Computed values

formula, space group, system, measured, method, result
ordered Cs0.5Na0.5Cl, "Fm-3m, no. 225", -, -, HSE, calculated minimum direct band gap 5.63 eV
SiHS, R-3, -, -, HSE, calculated minimum direct band gap 4.23 eV
LuLa2Cl9, "Cmcm, no. 63", -, -, HSE, calculated minimum direct band gap 5.28 eV; mass per unit volume 3.72 g/cm3; energy above the convex hull of competing phases 55 meV atom⁻¹
calcite CaCO3, -, -, -, HSE, calculated minimum direct band gap 7.32 eV
rhombohedral Bi2Se3, -, -, "band gap 0.27 eV (tetradymite, 298 K), density 7500 kg/m³", HSE06+D3, calculated minimum direct band gap 1.08 eV; mass per unit volume 7.31 g/cm3
TaLi3O4, "Pmn2_1, no. 31", -, "TaLi3O4 (alloy, Fm-3m): smallest direct gap 4.95 eV (diffuse reflectance)", HSE, calculated minimum direct band gap 7.21 eV; mass per unit volume 4.90 g/cm3; energy above the convex hull of competing phases 29 meV atom⁻¹
MgHgCd2Te4, C2, -, -, HSE, calculated minimum direct band gap 1.90 eV
BiSiB3O8, P21/c, -, -, LDA, calculated minimum direct band gap 3.90 eV
Ra2HfO4, I4/mmm, -, -, HSE, calculated minimum direct band gap 4.98 eV; mass per unit volume 9.38 g/cm3; energy above the convex hull of competing phases -15 meV atom⁻¹
Au3KTe2, "P-3m1, no. 164", -, -, HSEsol, calculated minimum direct band gap 2.05 eV; mass per unit volume 7.62 g/cm3; energy above the convex hull of competing phases 33 meV atom⁻¹
LaAuO6Se, "C2/m, no. 12", -, -, HSE, calculated minimum direct band gap 3.58 eV
CdTlCl3, "P4/mmm, no. 123", -, -, r2SCAN+rVV10, calculated minimum direct band gap 3.84 eV
AgReO4, I41/a, -, -, HSE, calculated minimum direct band gap 3.73 eV
Sn2CdMgP4, "I-4, no. 82", -, -, HSE, calculated minimum direct band gap 1.72 eV
LiCrO4, Cmcm, -, -, HSE, calculated minimum direct band gap 2.05 eV
ZnNaRbTe2, "C2/c, no. 15", -, -, HSE, calculated minimum direct band gap 2.72 eV
GaAgSiSe4, "Pc, no. 7", -, -, HSE, calculated minimum direct band gap 2.77 eV
AlSrBO4, "P2_1/c, no. 14", -, -, r²SCAN, calculated minimum direct band gap 5.47 eV
Cs2TeO3, "P31m, no. 157", -, -, r2SCANh, calculated minimum direct band gap 4.88 eV; mass per unit volume 4.96 g/cm3; energy above the convex hull of competing phases 67 meV atom⁻¹
ScLiO2, "I4_1/amd, no. 141", -, -, HSE, calculated minimum direct band gap 5.86 eV; mass per unit volume 3.43 g/cm3; energy above the convex hull of competing phases -62 meV atom⁻¹
K2HgN4O12, "P-42_1c, no. 114", ISPIN = 1, -, r2SCANh, calculated minimum direct band gap 4.72 eV; mass per unit volume 2.64 g/cm3
Na2SiO6, "P321, no. 150", -, -, HSE, calculated minimum direct band gap 4.43 eV
TaGaO4, "P2_1, no. 4", -, "TaGaO4 (P2/c): band gap 4.61 eV (powder, diffuse reflectance)", HSEsol, calculated minimum direct band gap 4.71 eV; calculated band gap with SOC 4.64 eV; mass per unit volume 8.68 g/cm3; energy above the convex hull of competing phases 63 meV atom⁻¹
Na2LiScO2N6, "Cm, no. 8", -, -, r2SCANh, calculated minimum direct band gap 5.10 eV; mass per unit volume 2.59 g/cm3; energy above the convex hull of competing phases 73 meV atom⁻¹